Ir4MnV3 [Cmmm, No. 65]; r2SCAN; cell volume per atom 13.7 Å³/atom
CsBF4 [Pnma]; HSE06; cell volume per atom 18.7 Å³/atom; vs expt.: volume 18.12 Å³/atom (diffraction)
GaLiP2Si7 [P3m1, No. 156]; HSE06; cell volume per atom 19.9 Å³/atom
ordered Sr5Mg0.5Cd0.5 [I4/mmm, No. 139]; HSE06; cell volume per atom 49.8 Å³/atom